Q: What does PBEsol give for Nb2InC MAX phase [No. 194]?
A: The D(E) averaged from about 0.2 eV below to about 0.2 eV above E_F is 0.440 states/eV per atom.

Q: What does PBEsol give for DyFePd4 [P-6m2]?
A: The D(E) averaged from about 0.2 eV below to about 0.2 eV above E_F is 1.676 states/eV per atom, the spin polarisation in the vicinity of the Fermi level is -71.65 % and the largest atomic spin magnetic moment is 4.578 μB.

Task: estimate the r2SCAN result for C3Si5 [P-4m2].
Answer: D(E) averaged from about 0.2 eV below to about 0.2 eV above E_F 0.198 states/eV per atom

Q: What does PBE give for Hf2CN [No. 187]?
A: The D(E) averaged from about 0.2 eV below to about 0.2 eV above E_F is 0.221 states/eV per atom.

Q: What does SCAN give for L21 ScPd2In?
A: The D(E) averaged from about 0.2 eV below to about 0.2 eV above E_F is 0.450 states/eV per atom and the avg. Fermi velocity v_F is 7.083 10⁵ m/s.

Task: estimate the PBEsol+SOC result for TiVSi2 [No. 123].
Answer: D(E) averaged from about 0.2 eV below to about 0.2 eV above E_F 0.750 states/eV per atom and avg. Fermi velocity v_F 2.811 10⁵ m/s

Q: What does r2SCAN give for TiNb2C3 [P-3m1]?
A: The D(E) averaged from about 0.2 eV below to about 0.2 eV above E_F is 0.324 states/eV per atom, the G_H is 209.4 GPa, the Hill-averaged Young's modulus is 507.7 GPa, the elastic stiffness coefficient c11 is 570.3 GPa, the elastic stiffness coefficient c12 is 146.6 GPa and the elastic stiffness coefficient c13 is 168.2 GPa.

Q: What does LDA give for HfVMoC2 [No. 160]?
A: The D(E) averaged from about 0.2 eV below to about 0.2 eV above E_F is 0.319 states/eV per atom.

Q: What does r2SCAN give for SrCd2Si2 [No. 139]?
A: The D(E) averaged from about 0.2 eV below to about 0.2 eV above E_F is 0.218 states/eV per atom.

Task: estimate the PBEsol result for face-centered cubic Al (uniaxial strain ε = -2% along [001]).
Answer: D(E) averaged from about 0.2 eV below to about 0.2 eV above E_F 0.403 states/eV per atom, avg. Fermi velocity v_F 14.33 10⁵ m/s, intraband plasma frequency ω_p (isotropic average) 12.42 eV, bare in-plane plasma frequency ω_p,ab 12.49 eV, Drude ħω_p (c-axis component) 12.27 eV and product of resistivity and electron mean free path, averaged over directions 5.072 10⁻¹⁶ Ω m²
Measurements on unstrained Al (Fm-3m) find a plasma energy of 14.8 eV, a plasma energy of 12.5 eV (298 K, intraband Drude strength, optical) and a product of resistivity and mean free path of 7.6 10⁻¹⁶ Ω m² (single crystal, by Fuchs' model, residual resistivity against thickness). Measurements on unstrained Al (fcc, Fm-3m) find a plasma energy of 14.75 eV (optical).

Task: estimate the PBEsol result for NiZn3 [No. 123] (at the lattice parameters of NiCu3).
Answer: D(E) averaged from about 0.2 eV below to about 0.2 eV above E_F 0.382 states/eV per atom, intraband plasma frequency ω_p (isotropic average) 7.885 eV, bare in-plane plasma frequency ω_p,ab 7.519 eV, Drude ħω_p (c-axis component) 8.571 eV, product of resistivity and electron mean free path, averaged over directions 7.151 10⁻¹⁶ Ω m² and ab-plane ρ × λ 7.807 10⁻¹⁶ Ω m²

Q: What does LDA give for MnPdTe2(10-10) [No. 164] (7.1 Å thick)?
A: The D(E) averaged from about 0.2 eV below to about 0.2 eV above E_F is 0.595 states/eV per atom, the spin polarisation in the vicinity of the Fermi level is 18.06 % and the largest atomic spin magnetic moment is 3.669 μB.

Q: What does LDA (VWN) give for RuCo5 [No. 12] ((100) biaxial strain, ε = -3%)?
A: The D(E) averaged from about 0.2 eV below to about 0.2 eV above E_F is 1.590 states/eV per atom, the spin polarisation in the vicinity of the Fermi level is -10.11 % and the largest atomic spin magnetic moment is 1.302 μB.

Q: What does PBE give for the (10-10) surface of ZrN [P63/mmc] (5.5 Å film)?
A: The D(E) averaged from about 0.2 eV below to about 0.2 eV above E_F is 0.426 states/eV per atom.

Task: estimate the PBEsol result for PdSe [No. 194].
Answer: D(E) averaged from about 0.2 eV below to about 0.2 eV above E_F 0.471 states/eV per atom, avg. Fermi velocity v_F 4.705 10⁵ m/s, intraband plasma frequency ω_p (isotropic average) 5.082 eV, bare in-plane plasma frequency ω_p,ab 4.445 eV, Drude ħω_p (c-axis component) 6.162 eV and product of resistivity and electron mean free path, averaged over directions 12.22 10⁻¹⁶ Ω m²

Q: What does PBEsol give for LaZn [No. 221]?
A: The D(E) averaged from about 0.2 eV below to about 0.2 eV above E_F is 0.997 states/eV per atom, the avg. Fermi velocity v_F is 4.430 10⁵ m/s, the G_H is 27.27 GPa, the Hill-averaged Young's modulus is 69.89 GPa, the elastic stiffness coefficient c11 is 73.98 GPa and the elastic stiffness coefficient c12 is 42.97 GPa.

Q: What does r2SCAN give for ZrTe [P-6m2] (+2.4% uniaxial strain along [0001], other dimensions held) (remark: doubtful)?
A: The D(E) averaged from about 0.2 eV below to about 0.2 eV above E_F is 0.143 states/eV per atom.

Task: estimate the PBEsol result for Ti2CIn MAX phase.
Answer: D(E) averaged from about 0.2 eV below to about 0.2 eV above E_F 0.303 states/eV per atom

Q: What does LDA give for TaC [No. 225] (at the lattice parameters of VC)?
A: The D(E) averaged from about 0.2 eV below to about 0.2 eV above E_F is 0.255 states/eV per atom and the avg. Fermi velocity v_F is 10.87 10⁵ m/s.

Q: What does r2SCAN give for HfIr3 [Pm-3m]?
A: The D(E) averaged from about 0.2 eV below to about 0.2 eV above E_F is 0.640 states/eV per atom and the avg. Fermi velocity v_F is 5.155 10⁵ m/s.

Q: What does r2SCAN give for NbGa3 [I4/mmm] (+1.5% biaxial strain in the (001) plane, other dimensions held)?
A: The D(E) averaged from about 0.2 eV below to about 0.2 eV above E_F is 0.140 states/eV per atom, the intraband plasma frequency ω_p (isotropic average) is 2.104 eV, the Drude ħω_p (c-axis component) is 2.158 eV, the product of resistivity and electron mean free path, averaged over directions is 52.29 10⁻¹⁶ Ω m², the ab-plane ρ × λ is 58.69 10⁻¹⁶ Ω m² and the out-of-plane (c-axis) ρλ product is 42.93 10⁻¹⁶ Ω m².

Task: estimate the PBEsol result for FePt2Ni(1 1 0) [No. 47] (8.6 Å thick).
Answer: D(E) averaged from about 0.2 eV below to about 0.2 eV above E_F 1.111 states/eV per atom, spin polarisation in the vicinity of the Fermi level -46.36 % and largest atomic spin magnetic moment 3.093 μB

Task: estimate the LDA result for a two-dimensional (2D) nanosheet of NbNBr (parallel bilayer, Br-on-Nb stacking).
Answer: D(E) averaged from about 0.2 eV below to about 0.2 eV above E_F 1.294 states/eV per atom

Task: estimate the PBEsol result for TiNbCu2 [No. 187].
Answer: D(E) averaged from about 0.2 eV below to about 0.2 eV above E_F 1.002 states/eV per atom, intraband plasma frequency ω_p (isotropic average) 4.575 eV, bare in-plane plasma frequency ω_p,ab 4.645 eV, Drude ħω_p (c-axis component) 4.431 eV, product of resistivity and electron mean free path, averaged over directions 9.132 10⁻¹⁶ Ω m² and ab-plane ρ × λ 8.378 10⁻¹⁶ Ω m²